Calculated properties

| crystal | symmetry | system | method | remark | result | observed |
|---|---|---|---|---|---|---|
| wurtzite ZnS | P63mc | +0.75% uniaxial strain along [1-100] | hybrid DFT (HSE06) | - | calculated smallest direct gap 3.280 eV | unstrained ZnS (2H, P63mc): band gap 3.91 eV (2 K, gap at Gamma) |
| BiOI | - | sheet | HSE06@PBE | - | calculated smallest direct gap 2.740 eV | - |
| Lu2Hf2O5Se2 | I4/mmm, #139 | - | DD-RSH-CAM | - | calculated smallest direct gap 3.740 eV | - |
| Ba2MgS3 | P-3m1 | on the lattice of Sr2MgS3 | DFT (r2SCAN) | - | calculated smallest direct gap 2.462 eV | - |
| hexagonal GaTe | - | under +5.4% shear between [11-20] and [1-100] | rMS-RPBEl | - | calculated smallest direct gap 0.881 eV | GaTe (P63/mmc): smallest direct gap 1.45 eV (film, optical transmission) |
| SeO2 | Pmc2_1, #26 | (010) in-plane biaxial strain of -2% | rev-vdW-DF2 | doubtful: it relaxed to a cell whose proportions differ from the given one's by over 8% | calculated smallest direct gap 3.750 eV | - |
| KIF2 | P6_3/mmc, #194 | ε_biax = +3% in the (10-10) plane, all other strains zero | hybrid DFT (HSE06) | - | calculated smallest direct gap 3.048 eV; ΔE vs. the undeformed cell 5.418 meV/atom; average in-plane stress (tensile positive) 1.003 GPa | - |
| BaNiO2 | Cmcm, #63 | - | DFT (PBEsol) | - | calculated smallest direct gap 0.309 eV | - |